First-principles data

alpha-ZnP₂O₆ in C2/c by r2SCAN meta-GGA => crystallographic density D_x 3.63 g/cm3, energy relative to the most stable decomposition products -37 meV per atom, cohesive energy 5.03 eV atom⁻¹ [experimental value: ZnP2O6 (amorphous): density 2.88 g/cm³ (melt-quenched glass)]
Rb₂BaO₂ in P-3m1, element: Ba by PET-MAD, harmonic (on a structure that the potential relaxed and DFT didn't) => wavenumber of the lowest-lying q = 0 optical phonon computed with an ML potential (negative for an unstable mode) 60 cm⁻¹, highest zone-centre mode wavenumber from an ML force field neglecting LO/TO splitting 339 cm⁻¹, minimum phonon frequency over cell-doubling q-points with a machine-learned interatomic potential (negative values denote imaginary frequencies) 21 cm⁻¹, most negative phonon frequency (MLIP, 0 if no imaginary modes) 0 cm⁻¹, highest phonon frequency from a machine-learned interatomic potential 366 cm⁻¹, mean phonon frequency ⟨ω⟩ (MLIP) 146 cm⁻¹
antifluorite Na₂O, under an applied pressure of 5 GPa by PET-OMAD-S (machine-learned potential) => atomic volume 13 Å³ per atom [experimental value: Na2O (Fm-3m) at ambient pressure: volume 14.25 Å³/atom (diffraction)]
LiClO₄·H₂O in P1 by r2SCAN+rVV10 => total magnetic moment per atom 0.0 μB/atom
NaNiO2 in P2/c by r2SCAN+U => E_f -1.3 eV atom⁻¹
TiN: the TiN(001) surface with 2 Cl and 1 H added, and 1 Ti removed, structure 2eeb20 by PBEsol => energy relative to the initial configuration -0.79 eV
WMn₂Co₄Ge in P4/mmm by r2SCAN meta-GGA => atomic volume 12 Å³ per atom
BeMn(OH)₄ in P2₁ by DFT (PBE) => atomic volume 10 Å³ per atom
HfSeTe, two-dimensional crystal, parallel bilayer, Te-on-Hf stacking by vdW-DF2 => adhesion energy between the two layers 0.218 J m-2
KCuSe in P6₃/mmc by r2SCAN meta-GGA => total magnetic moment per atom 0.0 μB/atom
CdPdF₄ in I4/mcm, temperature: 300 by r2SCAN meta-GGA => four-phonon (4ph) share of scattering among the phonons responsible for heat transport at 300 K from the Peierls–Boltzmann equation in r2SCAN 8 %, thermal-conductivity-weighted median phonon mean free path at 300 K from r2SCAN BTE calculations 25.4 nm
MgGeN₂ in R3m, (0001) in-plane biaxial strain of +2.4% by DFT (PBEsol) => Θ_D (elastic) 568.1 K
AgScSe₂ in R-3m by r2SCAN+rVV10 (remark: the crystal is unstable) => energy required to release solid Se 0.09 eV atom⁻¹
CePtSi in Pnma by r2SCAN meta-GGA => E_f -1.2 eV atom⁻¹
MnFeSb in P4/nmm by r2SCAN meta-GGA => total magnetic moment per atom 0.0 μB/atom
α-MoB2 in P6/mmm, on the lattice of NbB2 by PET-MAD-S 1.6 (machine-learned potential) => shear modulus (VRH average) 115.8 GPa, polycrystalline Young's modulus (Hill) 280.2 GPa, elastic stiffness constant C11 369.3 GPa, elastic stiffness constant C12 44.66 GPa, elastic stiffness constant C13 101.8 GPa, elastic stiffness constant C33 227.7 GPa [experimental value: unstrained MoB2 (phase not stated): Young's modulus 569 GPa]
hcp Mg in P6₃/mmc by DFT-LDA => average DOS within approximately ±0.2 eV of the Fermi level 0.420 states/eV per atom, shear modulus (VRH average) 20.90 GPa, polycrystalline Young's modulus (Hill) 53.37 GPa, elastic stiffness constant C11 68.01 GPa, elastic stiffness constant C12 27.75 GPa, elastic stiffness constant C13 23.48 GPa [experimental value: shear modulus 17 GPa (approximate engineering value), Young's modulus 45 GPa (soft), C11 59 GPa (hcp, 298 K), C12 25.91 GPa (hcp, 80 K), C13 21.7 GPa]
V₂Al in I4/mmm by r2SCAN meta-GGA => crystallographic density D_x 5.05 g/cm3, cohesive energy 4.54 eV atom⁻¹, total density of states (TDOS) at E_F 0.84 per eV per atom
BiInTe₃ in C2/m by HSE06 hybrid DFT => calculated energy band gap 0.0 eV
BeP₂O₄F₄ in P4₁2₁2 by r2SCAN+rVV10 => E_f -2.8 eV atom⁻¹
VAlNAs in P3m1 by r2SCAN meta-GGA => calculated energy band gap 0.0 eV
GdAlWO6 in P-31c by r2SCAN+U => E_f -3.0 eV atom⁻¹
cubic BAs in F-43m, +1.5% biaxial strain in the (001) plane by HSE06 hybrid DFT => calculated min. direct gap 3.901 eV [experimental value: unstrained BAs (zinc blende, F-43m): smallest direct gap 4.12 eV (300 K, spectroscopic ellipsometry)]
ScInYN3 in P3m1 by SevenNet-0 (machine-learned potential) => bulk modulus 151 GPa
GdGaAl in P63/mmc by DFT (PBE) => total magnetic moment per atom 0.0 μB/atom
YB₃O₆ in P2₁ by r2SCAN meta-GGA => crystallographic density D_x 4.30 g/cm3, energy relative to the most stable decomposition products 28 meV per atom, cohesive energy 6.91 eV atom⁻¹
BaAgCoF₆ in F-43m by r2SCAN+U => total magnetic moment per atom 0.0 μB/atom
Ni₃Al₄ in C2/m, [010] axis strained uniaxially by +2% by DFT (PBEsol) => calculated energy band gap 0.0 eV
ThBe13 in Fm-3c by r2SCAN meta-GGA => E_f -0.2 eV atom⁻¹
glaserite-type K₃NaMo₂O₈ in P-3m1 by HSE06, of the electrons alone, at long wavelengths => birefringence Δn 0.026, refractive index n 1.585
Hf2ZrC2N in I4mm by DFT-LDA => average DOS within approximately ±0.2 eV of the Fermi level 0.205 states/eV per atom
LuHfTaO₆ in Cm by r2SCANh => E_f -3.5 eV atom⁻¹